First-principles data

When LiCoAl2 (Fm-3m, cubic) is calculated with PBE, the E_form is -0.38 eV per atom.
When TaNiTe5 (Cmcm, orthorhombic) is calculated with r2SCAN+rVV10, the majority-minus-minority spin polarisation of the current is 0.0 %, the root-mean-square band velocity at EF is 6.13 10⁵ m/s, the minimum directional plasma frequency is 1.36 eV, the resistivity–MFP product is 36.5 10⁻¹⁶ Ω m², the resistivity × electron MFP, best axis is 20.9 10⁻¹⁶ Ω m² and the ρλ figure of merit along the least favorable axis is 119.1 10⁻¹⁶ Ω m².
We ran LDA on TiSiC2 (P-4m2, tetragonal) (remark: without LO-TO splitting) and found that its maximum zone-center phonon frequency (no LO-TO splitting) is 780 cm-1.
We ran HSE06 on CsClF2 (R-3m, rhombohedral) (remark: without LO-TO splitting) and found that its maximum zone-center phonon frequency (no LO-TO splitting) is 478 cm-1.
Experimentally, SnO2 (rutile, P42/mnm) at ambient pressure has a band gap of 3.6 eV (direct, low temperature). We ran vdW-DF-cx on rutile SnO2 (P42/mnm, tetragonal) (at 3 GPa) and found that its calculated direct band gap is 0.396 eV.
We ran HSE06 on CuNbS3 (Pnma, orthorhombic) and found that its calculated Eg (direct) is 1.00 eV.
In the lab, CuI (F-43m) shows a hole mass of 1.4 m_e (γ). We ran r2SCAN+D4, averaged at 300 K on γ-CuI and found that its average hole effective mass is 0.81 m_0.
When Ti4SnC3 (R-3m, rhombohedral) is calculated with r2SCAN, the mass per unit volume is 5.73 g/cm^3, the energy relative to the most stable decomposition products is 25 meV/atom, the energy of cohesion is 6.49 eV per atom and the electronic DOS g(EF) is 0.38 per eV per atom.
We ran r2SCAN on CaCu2O2 (I41/amd) and found that its highest hole effective mass in any crystal direction is 4.47 m_0, its separation ΔE between the top valence band and the next lower band at the hole band edge is 0.00 eV, its minimum CB to CB+1 separation ΔE_min around the CBM is 0.32 eV and its smallest separation ΔE_min to the next band for near-edge hole states is 0.00 eV.
When OsInGa2 (P42nm, tetragonal) is calculated with HSE06, the calculated Eg (direct) is 1.47 eV.
As measured, SiO2 (P3121) at ambient pressure has a volume of 12.62 Å³/atom (diffraction). When alpha-quartz SiO2 (at 4 GPa) is calculated with Vashishta (force field), the cell volume per atom is 11.5 Å^3/atom.
When CaPbCl6 (P312, trigonal) is calculated with r2SCAN+rVV10, the mass per unit volume is 3.24 g/cm^3, the energy relative to the most stable decomposition products is 67 meV/atom and the energy of cohesion is 3.24 eV per atom.
Experiment gives unstrained SrSe (Fm-3m) a volume of 30.23 Å³/atom (diffraction). When NaCl-type SrSe (-2.4% uniaxial strain along [110]) is calculated with r2SCAN+D3(BJ), the cell volume per atom is 30.0 Å^3/atom.
When KSnAs3O6 (R3) is calculated with r2SCAN, the mass per unit volume is 3.05 g/cm^3, the energy relative to the most stable decomposition products is 93 meV/atom and the energy of cohesion is 4.11 eV per atom.
We ran r2SCAN+rVV10 on NaCuCO3 (P21/m) and found that its magnetization M is 0.00 μB per atom.
When SrMg2Sb2 (P-3m1, trigonal) is calculated with r2SCAN, the E_form is -0.94 eV per atom.